1. monoclinic C6H4BrCu2N5 (No. 9): r2SCAN+rVV10 second-order elastic constant C46 3.6 GPa
2. orthorhombic Am2YO6 (No. 71): r2SCAN ħω_p (intraband, unscreened) 1.74 eV, lowest bare plasma energy over all polarisations 1.59 eV, energy of the lowest plasmon mode 14.68 eV, solar absorptance of an opaque sample 73 %, visible light transmittance of a 10 nm film 80 %, width of the photon-energy range with hyperbolic dispersion 0.00 eV
3. trigonal ordered Hg0.5Cd0.5Se (No. 156): r2SCAN+rVV10 pressure dependence ∂ν_i/∂P of the highest-frequency vibration 5.9 cm-1/GPa, Gruneisen parameter of the highest phonon mode 1.70, lowest Grüneisen parameter among modes from 50 cm-1 upward 1.1, bulk modulus of elasticity 53 GPa
4. paracostibite cobalt sulfoantimonide, hydrogen interstitial (H_i), growth conditions most conducive to defect formation: r2SCAN with HSE06 band edges formation energy with the Fermi level at midgap 1.52 eV
5. Pa3Ge (Pm-3m), (221) surface: r2SCAN surface energy σ 1.66 J/m2
6. rhombohedral RhY8Ge3Te4 (No. 166): r2SCAN+rVV10 density of states at the Fermi level with spin-orbit coupling 0.44 per eV per atom
7. rhombohedral NiIr2Ba (No. 160): PET-OMat-S (machine-learned potential) compression modulus 88 GPa
8. orthorhombic PdPtNiHf (No. 47): PBEsol frequency of the lowest Γ-point optical mode (negative values denote imaginary frequencies) 110.2 cm⁻¹, electron-phonon coupling strength λ 0.050, electron mean free path (EMFP) at 300 K 66.07 nm
9. CaSnSi2O7 (C2): r2SCAN frequency of the lowest Γ-point optical mode (negative values denote imaginary frequencies) 85.65 cm⁻¹, orientationally averaged electronic relative permittivity ε_r,∞ 3.041, zero-frequency electronic refractive index (directional average) 1.744
10. HfTi5Zn4 (P4/mmm): r2SCAN density of states at the Fermi level with spin-orbit coupling 0.59 per eV per atom, cohesive energy with SOC 3.69 eV per atom
11. triclinic C9H10ClN3O (No. 2): r2SCAN+rVV10 cell volume per atom 9.1 Å3/atom; vs experiment: volume 9.92 Å³/atom (293 K, diffraction)
12. Sb2S2Te (R-3m), +1.5% biaxial strain in the (0001) plane: DD-r2SCANH calculated bandgap 0.91 eV
13. monoclinic Mn4CeCa3O12 (No. 6): HSE06 maximum magnitude of the atomic-sphere moment μ(Mn) 3.12 μ_B
14. SiGe (110) covered by BaF2 (111): r2SCAN+rVV10 ideal work of separation (W_sep) 0.737 J/m2, shortest interatomic distance across the interface 1.69 Å, interface dipole Δ -1.77 eV
15. tetragonal Ni4TiHf2Sb4 (No. 121): r2SCAN (remark: signs depend on the cell's orientation) purely electronic Pockels coefficient r41 1.33 pm/V, purely electronic Pockels coefficient r63 1.29 pm/V
16. monoclinic In3Te2Se2 (No. 12): PBEsol cell volume per atom 27.4 Å3/atom
17. monoclinic HfYSr2O6 (No. 14): HSE06 calculated band gap in one spin channel 6.65 eV
18. Ge2SeS (Pmc21): r2SCAN rms displacement of S along one axis at 0 K 5.5 pm, rms displacement of S along one axis at 300 K 11.6 pm, rms displacement of Ge along one axis at 0 K 4.9 pm, rms displacement of Ge along one axis at 300 K 12.1 pm, rms displacement of Se along one axis at 0 K 4.5 pm, rms displacement of Se along one axis at 300 K 11.3 pm
19. Sr2Ru2O7 (Fd-3m), 99Ru Mössbauer spectrum: r2SCAN Ru isomer shift δ (vs. Ru metal) -0.05 mm/s, nuclear quadrupole coupling constant of ruthenium -0.06 mm/s
20. tetragonal ZnPd4Ca2Si3 (No. 115): r2SCAN average QTAIM atomic volume of Ca 13.4 Å³, average QTAIM atomic volume of Pd 21.8 Å³, average QTAIM atomic volume of Zn 14.3 Å³, average QTAIM atomic volume of Si 16.3 Å³
21. orthorhombic SiH3Br (monobromosilane) (No. 36): evGW+BSE E_B of the lowest-lying direct exciton 1.668 eV, first bright exciton energy E_X 7.240 eV, refractive index at 589 nm including excitonic effects 1.616
22. monoclinic Nb2Ca3O8 (No. 12): r2SCAN highest zone-center phonon frequency of the computed cell 887.0 cm⁻¹
23. tetragonal BeZnSi2N4 (No. 82), lithium substitutional on zinc (Li_Zn): r2SCAN with HSE06 band edges (remark: further charges may be stable) ZPL (e⁻ capture at q = 0) 3.76 eV, Franck-Condon shift d_FC for capture of an electron by a center of charge 0 0.79 eV, mean energy of the phonons coupled to electron capture by a center of charge 0 87 meV, lower bound on the Huang–Rhys factor S for electron capture in charge state 0 9.1, classical electron capture barrier for charge state 0 2.77 eV, emission maximum assuming radiative electron capture by a center of charge 0 2.96 eV
24. amorphous Ge21Te52Se27: r2SCAN with HSE06's shift (remark: a learned potential made the glass; this method failed a lab check: Tauc gap, between like materials) calculated Tauc-plot optical bandgap 0.762 eV